DFT results

- Ga₄Ir₂ScY in Amm2: DFT (r2SCAN) Vzz at the Y nucleus -8.30 ×10²¹ V/m², Y quadrupolar asymmetry parameter ηQ 0.74, Vzz at the Sc nucleus -3.81 ×10²¹ V/m², Sc quadrupolar asymmetry parameter ηQ 0.73, absolute value of the nuclear quadrupole coupling constant of scandium 20.3 MHz, highest Sc NQR frequency 4.10 MHz
- V₄O₁₃P₂ in P1: hybrid DFT (HSE06) calculated direct gap Eg^dir 2.72 eV
- β-Si3N4 in P63/m, interstitial Ag, in the growth that favours it most: r²SCAN with HSE06 band edges E_form at the VBM (q = +1) 0.27 eV, E_form at the VBM (q = 0) 4.72 eV, E_form at the VBM (q = -1) 9.37 eV, E_form at the VBM (q = -2) 15.48 eV, E_form at the VBM (q = -3) 21.31 eV
- PbRbBr₂Cl in I4/mcm: hybrid DFT (HSE06) calculated direct gap Eg^dir 2.82 eV, calculated Eg^SOC 1.67 eV, calculated smallest direct gap including spin–orbit coupling (SOC) 1.67 eV
- CrGaF₆ in R3̄: r²SCAN+U energy above the convex hull 1 meV per atom, D_calc 4.21 g/cm3
- Sc4Ru2GaSn in R-3m, neutral Sn vacancy, 32-atom cell, from the pure elements: r²SCAN+SOC (remark: doubtful: it includes the strain energy of another functional's geometry) defect formation enthalpy ΔHf 1.36 eV
- AlYbLiCl₆ in P3̄1c: DFT (r2SCAN) calculated band-gap energy 1.09 eV
- SnZn₂CuSr in Imm2: DFT (r2SCAN) D_calc 6.346 g/cm3, average nearest-neighbour interatomic distance 2.682 Å, length of lattice vector a 4.342 Å, unit-cell parameter b 4.365 Å, lattice constant c 11.06 Å, average distance from the Cu site to its 5 nearest neighbors 2.568 Å
- NaCl-type rubidium iodide, holes: HSE06+SOC (S²σ/τ)_max at T = 300 K 9.6 ×10¹⁰ W/(m K² s), (S²σ/τ)_max at T = 600 K 25 ×10¹⁰ W/(m K² s), (S²σ/τ)_max at T = 900 K 34 ×10¹⁰ W/(m K² s)
- NbCoGe₂ in P4/nmm, (100) surface, 5.5 Å thick: DFT (LDA) work function φ 4.81 eV
- Ga₂La₆ON in Fm3̄m: r²SCAN+rVV10 mean Bader charge on lanthanum atoms 1.17 e, mean Bader charge on gallium atoms -1.83 e, mean Bader charge on oxygen atoms -1.48 e, mean Bader charge on nitrogen atoms -1.86 e
- diamond (carbon), Cu at a substitutional site, growth conditions most conducive to defect formation: r²SCAN with HSE06 band edges E_form at the VBM (q = +2) 7.83 eV, E_form at the VBM (q = +1) 8.11 eV, E_form at the VBM (q = 0) 9.53 eV, E_form at the VBM (q = -1) 12.08 eV, E_form at the VBM (q = -2) 16.23 eV, E_form at the VBM (q = -3) 22.25 eV
- In₂ScKBr₆ in R3, under 6 GPa pressure: DFT (r2SCAN) calculated minimum direct band gap 2.751 eV
- BaRhSb2 in Cmcm: r²SCAN+rVV10 B0 69 GPa
- Al in Fm-3m, ion: Al, by: vacancy, directions: 1: r²SCAN (on a learned potential's structures, which DFT didn't relax again where its forces were small, with any size correction from that potential's own relaxations) Al vacancy migration barrier along the lowest-energy path 0.76 eV
- InZnSr in P6₃/mmc: DFT (r2SCAN) ρ × λ (worst axis) 21.1 ×10⁻¹⁶ Ω m²
- PaPmBa₂As₄ in P2/m: r²SCAN+rVV10 heat of formation -1.48 eV atom⁻¹
- In₃Au₄ in I4/mmm: DFT (r2SCAN) average Bader volume of Au 22.3 Å3, average Bader volume of In 17.7 Å3
- InCl3 in C2/m: HSE06+D3 length of lattice vector a 6.392 Å, unit-cell parameter b 11.054 Å, lattice constant c 6.244 Å, angle β between lattice vectors a and c 109.62 degrees; vs expt.: a = 6.415, b = 11.09, c = 6.292 Å (229.99 K, X-ray diffraction, on the paper's own axes)
- Bi₈Te₉ in R3̄m: r²SCAN+rVV10 one-dimensional rms displacement of Bi atoms at 0 K 0.039 Å, one-dimensional rms displacement of Te atoms at 0 K 0.041 Å
- Ni₆BaAs₂ in P4/mmm: DFT (r2SCAN) plasma frequency ωp 3.03 eV, Fermi velocity vF (rms) 2.65 ×10⁵ m/s, resistivity–mean free path product (ρλ) 17.1 ×10⁻¹⁶ Ω m², smallest intraband plasma frequency 2.25 eV, maximum plasma frequency 3.36 eV, electrical resistivity times electron mean free path (ρ·λ) for transport along the best axis 13.4 ×10⁻¹⁶ Ω m²
- PaSc₂Ag₂S₆ in C2/m: DFT (r2SCAN) b-axis electron effective mass 2.4 m0, electron effective mass at 16° from [101̄] 3.3 m0, electron effective mass at 18° from [101] 6.4 m0
- MgNi4O5(O2)2 in P2/c: r²SCAN+U D_calc 3.78 g/cm3, formation energy with respect to competing phases 225 meV per atom
- Zr3Ir2RhAl3 in P-62m: DFT (PBEsol) volume 16.9 A^3/atom
- Np₂YTl₃Te₆ in C2/m: r²SCAN+rVV10 shifted to the HSE06 gap long-wavelength refractive index 2.92, clamped-ion dielectric permittivity ε(∞) 8.55, index of refraction n for 589 nm light 3.75, optical anisotropy Δn in the long-wavelength limit 0.109, refractive-index anisotropy at 589 nm 1.127, threshold energy for direct absorption of 1 per micrometer 2.04 eV
- Pt₈Sr₂Ge in Amm2: DFT (r2SCAN) absolute value of the nuclear quadrupole coupling constant of germanium 40.1 MHz, highest Ge NQR frequency 6.52 MHz
- full-Heusler SnTiPd₂: DFT (r2SCAN) Raman shift Δν̃ of the most intense peak 88 cm^-1
- OsTe2 in Pnnm: DFT (r2SCAN) NN Os–Te separation 2.64 Å
- Al₃Ir₂ in I4/mmm: DFT (PBEsol) frequency of the lowest Γ-point optical mode (negative values denote imaginary frequencies) 112.6 cm^-1
- Fe2NiAu in P4mm: DFT (r2SCAN) magnetic moment 1.65 μB/atom
- Pd₂LaCa₃ in Pmc2₁: DFT (r2SCAN) heat of formation -0.51 eV atom⁻¹
- Eu₂TeBr₂ in R3̄m: r²SCAN+rVV10 energy above the convex hull 47 meV per atom, E_coh 4.19 eV atom⁻¹, D_calc 5.59 g/cm3, ΔHf (incl. SOC) -2.130 eV atom⁻¹